Calculations on Zn$_{13}$Ga$_{3}$ (Amm2) with r²SCAN yield a formation energy of 0.03 eV/atom.
Calculations on rock-salt CaO (Fm-3m) with r²SCAN yield a formation energy of -3.23 eV/atom. When it is measured, the formation enthalpy is -635 kJ/mol (298 K, Kubaschewski thermochemical tables).
With GGA-PBEsol, we obtain for Sc$_{3}$NiGa$_{2}$Al$_{3}$ (P-62m) a formation energy of -0.71 eV/atom.
With MACE-MPA-0 (machine-learned potential), we obtain for ZrTeS$_{2}$ (Pm) (remark: doubtful: it includes the strain energy of another functional's geometry) a formation energy of -0.95 eV/atom.